{"compound": "TeO₃", "space_group": "R3̄c, #167", "method": "r2SCAN", "average linear coefficient of thermal expansion (CTE) at 100 K [ppm/K]": 2.0, "average linear coefficient of thermal expansion (CTE) at 200 K [ppm/K]": 5.6, "average linear coefficient of thermal expansion (CTE) at 300 K [ppm/K]": 7.7, "average linear coefficient of thermal expansion (CTE) at 400 K [ppm/K]": 8.7, "average linear coefficient of thermal expansion (CTE) at 500 K [ppm/K]": 9.4, "average linear coefficient of thermal expansion (CTE) at 700 K [ppm/K]": 10.0}
{"compound": "AlFe₂B₂ MAB phase", "measured": "linear thermal expansion coefficient = 13.5 10⁻⁶/K (polycrystal, 295 to 1348 K, dilatometry)", "method": "r2SCAN", "average linear coefficient of thermal expansion (CTE) at 100 K [ppm/K]": 2.3, "average linear coefficient of thermal expansion (CTE) at 200 K [ppm/K]": 5.5, "average linear coefficient of thermal expansion (CTE) at 300 K [ppm/K]": 7.2, "average linear coefficient of thermal expansion (CTE) at 400 K [ppm/K]": 8.1, "average linear coefficient of thermal expansion (CTE) at 500 K [ppm/K]": 8.6, "average linear coefficient of thermal expansion (CTE) at 700 K [ppm/K]": 9.0}